Computed values

Formula, Symmetry, Case, Theory, Estimated Stokes shift for trivalent cerium [eV], Estimated FWHM of each of the two Ce³⁺ emission bands at 300 K [meV]
tetragonal Al₂Sr₃O₆, "I4/mmm, #139", site: Sr1, an estimate of Ce³⁺'s light (r2SCAN+U ΔSCF and a learned potential's force constants), 0.23, 213
Na2Gd2HfSi3O12, Ibca, site: Gd1, an estimate of Ce³⁺'s light (r2SCAN+U ΔSCF and a learned potential's force constants), 0.27, 216
orthorhombic ZrLa₂O₅, "Pnma, #62", -, an estimate of Ce³⁺'s light (PBEsol ΔSCF and a learned potential's force constants), 0.56, 317